Crystal	Space group	System	Method	Remark	Result	experimental value
Sr2ZrSnO6	P21/c, #14	-	r²SCAN	-	ΔE(VB1–VB2) 0.00 eV	-
BaCrF4	I4/mcm	(100) surface, ending in 2 F over BaCr	r²SCAN+U	-	surface energy 0.47 J/m²	-
Pt5Zn2	Ibam, #72	-	r²SCAN	-	average volume per atom 15.1 Å^3/atom	-
Sr2Cu3O5	Cmmm	-	r²SCAN+U	-	calculated band-gap energy 1.19 eV	-
film of cubic BaF2(111) on monolayer MoS2	-	-	r²SCAN+rVV10	an idealized interface; this method failed its lab check	inverse interface capacitance (electronic response only) 8.7 m²/F; ΔEOT in the optical (ion-clamped) limit 3.0 Å	-
Hg4CdSe5	I-4m2, #119	(001) face	r²SCAN+rVV10	-	surface energy 0.26 J/m²	-
β-NiUO4	-	600 K	r²SCAN+U	-	third-order force as a percentage of the second-order force for classical thermal displacements 19; percent 4-phonon contribution to τ⁻¹ of heat-carrying phonons 13; coherence contribution to lattice thermal conductivity in percent 17	-
RbNdO2	R-3m, #166	-	MACE-MPA-0 (machine-learned potential)	-	average volume per atom 19.5 Å^3/atom	volume 18.70 Å³/atom (diffraction)